Simulation summary

PdPS (space group Pbcn, #60), temperature: 300 by Boltzmann equation in r2SCAN+rVV10 -> average κ$_{L}$ at 300 K (BTE, r2SCAN) 22.04 W m⁻¹ K⁻¹, minimum over directions of the lattice thermal conductivity κ$_{l}$ at 300 K from r2SCAN Boltzmann transport 3.57 W m⁻¹ K⁻¹, r2SCAN+rVV10 anisotropy ratio (max/min) of the lattice thermal conductivity at 300 K 9.4, mean fractional phonon linewidth ⟨Γ/ω⟩ at T = 300 K from vdW-corrected r²SCAN 0.6 %, Wigner coherence term as a fraction of the total lattice thermal conductivity at 300 K (r2SCAN, Boltzmann transport) 0.0 %
β-LiAl, +3% axial strain in the [111] direction by PBEsol -> V/N 16.2 Å³ per atom
CuSnO$_{2}$ (space group P4mm, #99), 2D sheet, layer number N = 1 by LDA -> cleaving energy 0.46 J m-2
Rb$_{3}$ScV$_{2}$O$_{8}$ (space group P-3m1, #164) by r2SCAN+rVV10 -> bulk elastic modulus 60 GPa
CsPt$_{2}$Bi$_{2}$ (space group I4/mmm, #139) by PBE -> V/N 32.8 Å³ per atom
La$_{2}$Ni$_{2}$Cl (space group C2/m, #12) by r2SCAN -> volumetric mass density 6.08 g/cm^3, signed distance to the hull of all other phases (positive above) -35 meV atom⁻¹, cohesive energy of the solid 4.70 eV per atom, electronic density of states at the Fermi level N(E$_{F}$) 0.56 per eV per atom
ScGaN$_{2}$ (space group P3m1, #156), +3% equibiaxial strain in (0001) by PBE -> calculated direct band gap 1.387 eV
NbC (space group P63/mmc) by PBEsol -> heat of formation -0.57 eV per atom; vs measured: NbC (fcc metal sublattice, Fm-3m): formation enthalpy = -140 kJ/mol (298 K)
Nb (space group Im-3m, #229), 8 GPa by PBEsol -> V/N 16.8 Å³ per atom; vs measured: Nb (Im-3m) at ambient pressure: volume = 18.56 Å³/atom (diffraction)
ZnTe containing 10^17 P atoms/cm³, grown at 900 °C and anion richness 0.4 (0 = anion-poor, 1 = anion-rich) by r2SCAN (remark: an upper limit) -> compensating charge density (log10 of the value in cm⁻³) 12
Li$_{2}$IrF (space group R-3m, #166) by PBEsol -> electron-phonon resistivity at 300 K 14.4 μΩ cm
LaBi3S6 (space group P21/c) by HSE06 -> calculated E$_{g}$^dir 2.13 eV